Calculations on CuBS2 (No. 14) with hybrid DFT (HSE06) yield a calculated bandgap of 2.2 eV. Experiment gives CuBS2 (I-42d) a band gap of 3.61 eV (powder, UV-Vis diffuse reflectance).

With DFT (r2SCAN), we obtain for Li2TiN2 (No. 137) a magnetic moment of 0.0 μB/atom.

With hybrid DFT (HSE06), we obtain for half-Heusler ScPtSb a calculated smallest valence-to-conduction band separation at the same k-point of 1.31 eV.

Calculations on YTa3Ir2B4 (No. 47) with DFT (PBE) yield a ΔHf of -0.7 eV atom⁻¹.

Calculations on Ca3N2H4 (R-3m) with r²SCAN+rVV10 yield an average electron effective mass of 1.04 m_0.

Calculations on fluorite-type PtGa2 (No. 225) (-1% biaxial strain in the (110) plane) with DFT (PBE) (remark: doubtful) yield a total energy per atom referenced to zero strain of 1.237 meV per atom.

With CHGNet 0.3.0+D3(BJ) (machine-learned potential), we obtain for a 2D slab of ordered In0.75Ga0.25Se (No. 8) (2 layers) a cleavage energy of 0.4 J/m².

Calculations on scheelite-type CaMoO4 (I41/a) with PET-OMAD-S (machine-learned potential) yield a G_VRH of 35.28 GPa, a polycrystalline Young's modulus (Hill) of 92.43 GPa, a single-crystal elastic constant C11 of 140.7 GPa, a single-crystal elastic constant C12 of 66.49 GPa, a single-crystal elastic constant C13 of 49.11 GPa and a single-crystal elastic constant C33 of 123.9 GPa. In experiments on it, the shear modulus is 39.9 GPa (powellite, single crystal, 298 K, isotropic average), the Young's modulus is 103 GPa, the C11 is 144.7 GPa (single crystal), the C12 is 64.8 GPa (single crystal, 293 K), the C13 is 44.8 GPa (single crystal, 293 K) and the C33 is 126.5 GPa (tetragonal, single crystal, 298 K).

Calculations on HfSiO4 (No. 65) with DFT (PBE) yield a hole conductivity effective mass (directional harmonic mean) of 1.744 m_0.

Calculations on In2CS (No. 160) with DFT (PBE) yield a compression modulus of 63 GPa.

With DFT (PBEsol), we obtain for ZrGeC2 (No. 160) a cell volume per atom of 14 A^3/atom.

Calculations on GeCl2 (No. 62) with rev-vdW-DF2 yield a magnetic moment of 0.0 μB/atom.

With PBE+U, we obtain for BiFe3F12 (No. 229) a magnetic moment of 0.3 μB/atom.

Calculations on AgP8I (No. 11) with DFT (r2SCAN) yield a VB1–VB2 splitting at the VBM of 0.43 eV, a minimum energy separation to the next conduction band for states near the CBM of 0.17 eV, a closest approach in energy of the top valence band to the next lower band around the VBM of 0.12 eV, an abs(Ec↑ − Ec↓) of 0.00 eV, an energy separation between the VBM and the opposite-spin valence band edge of 0.00 eV and a heavier-carrier mean m* of 0.34 m_0.

With DFT (r2SCAN), we obtain for AuSbBr4 (No. 5) a calculated bandgap of 2.3 eV.

Calculations on ReFe4Ru7Ga4 (P-43m) with DFT (r2SCAN) yield a density of 10.96 g/cm3, a decomposition energy ΔEd (compound minus competing phases) of 39 meV per atom, an atomization energy per atom of 5.28 eV atom⁻¹ and a Fermi-level density of states of 0.55 per eV per atom.

Calculations on PbSc2Se4 (R-3m) with DFT (r2SCAN) yield a cell volume per atom of 26 A^3/atom.

Calculations on AgZn2 (No. 140) with DFT (PBEsol) yield a cell volume per atom of 16 A^3/atom.

Calculations on Eu2ZnH4Br2 (No. 5) with DFT (r2SCAN) yield a cell volume per atom of 20 A^3/atom.

Calculations on NiFe2F6 (P42/mnm) with r²SCAN+U yield a cell volume per atom of 12 A^3/atom.

Calculations on BaSi7 (No. 12) with r²SCAN+rVV10 yield a density of 3.49 g/cm3, a decomposition energy ΔEd (compound minus competing phases) of 102 meV per atom, an atomization energy per atom of 4.57 eV atom⁻¹ and a Fermi-level density of states of 0.29 per eV per atom.

With hybrid DFT (HSE06), we obtain for AcICl3 (P21) a calculated smallest valence-to-conduction band separation at the same k-point of 2.68 eV.

With DFT (r2SCAN), we obtain for ZrWSi2 (P-6m2) a density of 7.935 g/cm3, a nearest-neighbor distance averaged over all atoms of 2.459 angstrom, a unit-cell parameter a of 3.897 angstrom, a length of lattice vector c of 5.270 angstrom and an average Si-site bond length (7 nearest neighbors) of 2.568 angstrom.

Calculations on Y2NbReN6 (No. 4) with DFT (r2SCAN) yield a ΔHf of -1.1 eV atom⁻¹.